Computed values

compound; symmetry; case; theory; result; measured
HfMoC; R3m; -; PBEsol; lowest optical phonon frequency at Γ (imaginary shown as negative) 164.0 cm⁻¹; -
cubic perovskite PbSnO₃; -; -; HSE06; computed smallest direct gap 3.777 eV; PbSnO3 (Fd-3m): band gap = 2.8 eV (powder, UV-vis diffuse reflectance)
Al2PAs; R3m; -; PBEsol; "reciprocal of the direction-averaged inverse hole effective mass 0.283 m_e; G_Hill 42.48 GPa; E_Hill 108.1 GPa; c11 144.2 GPa; c12 51.20 GPa"; -
NaZnGe (sodium zinc germanide); P6₃/mmc, #194; -; PBE; volume 20.1 A^3/atom; -
NaLiCoS₂ (sodium lithium cobalt sulfide); P3m1, #156; -; HSE06; "computed smallest valence-to-conduction band separation at the same k-point 3.24 eV; mass per unit volume 2.79 g cm⁻³"; -
BaSrCeFeO₆; I4̄m2, #119; -; r2SCAN; "mass per unit volume 6.02 g cm⁻³; energy above the lowest-energy combination of other phases 83 meV per atom; cohesive energy per atom 5.73 eV atom⁻¹"; -
K₄Au₂O (potassium gold oxide); I4/mmm, #139; -; r²SCAN, Reuss's bound at 300 K; r2SCAN Reuss-averaged bulk modulus at 300 K 14 GPa; -
2H delafossite CuInO₂; -; under an applied pressure of 4 GPa; LDA; volume 12.9 A^3/atom; CuInO2 (R-3m) at ambient pressure: volume = 13.60 Å³/atom (diffraction)